DFT results

When (NH4)2TiF5 (Pnma) is calculated with r²SCAN+U+rVV10, the volume is 8.2 Å³/atom. In experiments on it, the volume is 8.31 Å³/atom (293 K, diffraction).

We ran PBEsol on TaW₂ZrSi₄ (C2/m) and found that its volume is 15.5 Å³/atom.

We ran PBEsol on Ni2Pd3 (R-3m) and found that its volume is 13.1 Å³/atom.

When TaNbCo4 (P-3m1) is calculated with HSE06 (remark: doubtful), the volume is 13.5 Å³/atom.